First-principles data

r2SCAN+rVV10 predicts that Sr2Rh3AgBi4 (P-4m2) has a mean Bader charge (Sr) of 1.42 e, a mean Bader charge (Rh) of -0.77 e, a mean Bader charge (Ag) of -0.27 e and a mean Bader charge (Bi) of -0.06 e. r2SCAN meta-GGA predicts that Ca2ZnGe (P21/m) has a quadrupole coupling size (Ge) of 4.05 MHz and a highest NQR line (Ge) of 0.671 MHz. r2SCAN meta-GGA predicts that ScTiFe2C (P4/mmm) (remark: doubtful: a missing or small moment may come from starting with too little spin, or none) has a density of states within about 0.2 eV of the Fermi level of 1.065 states/eV per atom. r2SCAN meta-GGA predicts that a BiCaO2F(100) slab (P21/m) (terminated by F over CaBi, from the bulk band edges) has a surface electron affinity of 2.98 eV. r2SCAN+D3(BJ) gives CCl2F2 (Fdd2) (at 3 GPa) (remark: without LO-TO splitting) a top optical phonon of 1123 cm-1. r2SCAN+rVV10 gives ottemannite Sn2S3 (Pnma) (at a temperature of 600 K) a lattice thermal conductivity of 1.1 W/(m K), an isotopically pure lattice thermal conductivity of 1.1 W/(m K), a lattice thermal conductivity in 100 nm grains of 0.96 W/(m K), a lattice thermal diffusivity of 0.63 mm²/s, an isochoric heat capacity of 1.71 MJ/(m³ K) and a heat capacity weighted anharmonic linewidth percent of frequency of 5.3. Experimentally, ZnCs2Br4 (Pnma) has a volume of 38.24 Å³/atom (diffraction). r2SCAN meta-GGA gives ZnCs2Br4 (Pnma) a volume of 38.7 Å³/atom. r2SCAN meta-GGA gives Ni9NbSb2 (P4/mmm) a states at the Fermi level of 0.47 per eV per atom. GW (G0W0 from r2SCAN) gives BeCa2N2 (I4/mmm) a theoretical band gap of 2.39 eV. r2SCAN+rVV10 gives HfSc4Sb5 (Immm) a volume of 24.8 Å³/atom. r2SCAN+U+rVV10 predicts that NiCsBr3 (P63/mmc) has a bulk modulus of 20 GPa. HSE06 hybrid DFT gives the H interstitial in SnMgCu2Se4 (I-4) a transition level above valence band (+1/0) of 0.96 eV and a transition level below conduction band (+1/0) of 0.01 eV. HSE06+D3(BJ) predicts that SnW2S3Se3 (Cm) (under biaxial strain of +0.8% in the (001) plane) has a theoretical smallest direct gap of 0.986 eV, an energy relative to the unstrained cell of 1.801 meV/atom and a mean in-plane stress, positive in tension of 1.816 GPa. G0W0+BSE predicts that C4H12Br4FeP (F-43m) has a binding energy of the lowest direct exciton of 2.267 eV, an energy of the lowest bright exciton of 2.729 eV and a refractive index at 589 nm with excitons of 1.740. AMSET without the carriers' screening of phonons (r2SCAN's bands fitted to HSE06's, with spin-orbit coupling) gives Al2SiTe (I-42d) a mobility of electrons at 600 K by AMSET of 81 cm²/(V s), a peak power factor with electrons at 600 K by AMSET of 28.5 μW/(cm K²), a Seebeck coefficient with 10¹⁹ electrons per cm³ at 600 K by AMSET of -380 μV/K, a peak figure of merit with electrons at 600 K for an assumed lattice of 0.98, a mobility of electrons at 600 K by AMSET along the second-best axis of 93 cm²/(V s) and a rate at which polar phonons scatter electrons in the pure crystal at 600 K of 44.0 per ps. r2SCAN+rVV10 gives the interface between Ta(110) and brookite-structured TiO2(110) (remark: this method failed a lab check: a work of adhesion's change between two substrates) a work of separation of 2.61 J/m², a work of adhesion (at most twice the metal's surface energy) of 2.61 J/m² and a contact angle of 95 degrees. HSE06+SOC gives ordered Mg0.5Hg0.5Te (I-42d) a undoped conductivity over relaxation time (900 K) of 0.00097 ×10¹⁸ per Ω m s. HSE06 hybrid DFT gives TlNbO4 (P2/c) (on the lattice of InNbO4) a theoretical band gap of 3.89 eV. r2SCAN+rVV10 predicts that hexagonal MoC(10-11)/tetragonal SnO(001) (remark: this method failed a lab check: work of separation) has a work of separation of 1.32 J/m². r2SCAN meta-GGA predicts that CsTi2P3O10F4 (P2/c) has a theoretical band gap of 3.36 eV. r2SCAN+rVV10 with HSE06 band edges gives O replacing Br in Hg2As3Br (C2/c) a zero phonon line (hole capture at charge -1) of 0.79 eV, a relaxation energy (hole capture at charge -1) of 0.27 eV, a mean phonon energy (hole capture at charge -1) of 11 meV, a lower bound on the Huang Rhys factor (hole capture at charge -1) of 25.9, a classical barrier to nonradiative capture (hole capture at charge -1) of 0.24 eV and an emission peak if radiative (hole capture at charge -1) of 0.51 eV. r2SCAN+rVV10 gives the interface between Ga(010) and La2O3(0001) a spacing of 1.79 Å. PET-MAD-S 1.6+D3(BJ) (machine-learned potential) gives Sb2S2Se (R-3m) an elastic constant C44 of 22.33 GPa and a Poisson's ratio (Hill average) of 0.264. r2SCAN+rVV10 gives a neutral vacant Cu site (site 1 of 2) in AlCu2Ni (I-4m2) (32-atom supercell, elemental reference states) a defect formation energy of 1.27 eV. r2SCAN meta-GGA predicts that tetragonal V5Si3 has a percent change of axes for 1 percent of volume (a) of 0.31 and a percent change of axes for 1 percent of volume (c) of 0.37. r2SCAN+U predicts that CoMn2O5 (P-1) has a theoretical least direct gap of 1.55 eV. r2SCAN meta-GGA gives CuLa3O5 (Pnma) an energy of formation of -3.14 eV/atom. r2SCAN+DMFT at 600 K predicts that TiHf2N2 (C2/m) has a magnetic ions' share of the states at the poorer edge of the gap by DMFT, taken as 0 if there is no gap or a wide band sets it of 0.00 %. r2SCAN meta-GGA gives Au5Ag2Sb (Cmmm) a colour CIELAB (L*) of 86, a colour CIELAB (a*) of 1, a colour CIELAB (b*) of 9 and a colour CIELAB (C*) of 9. r2SCAN+rVV10 predicts that BPSe4 (I222) has a highest phonon frequency of 661 cm-1, a highest longitudinal phonon frequency at gamma of 661 cm-1, a mean phonon frequency of 252 cm-1, a Debye temperature of the mean phonon frequency of 484 K, a widest phonon gap of 134 cm-1 and a zero point energy of 46.9 meV/atom. r2SCAN meta-GGA predicts that Pa4Li3KO12 (Im-3) has a theoretical least direct gap of 3.54 eV and a theoretical band gap with spin-orbit coupling of 2.99 eV. r2SCAN meta-GGA predicts that Ho2(C2O4)(HPO3)2·4H2O (P-1) has a bulk modulus of 51 GPa.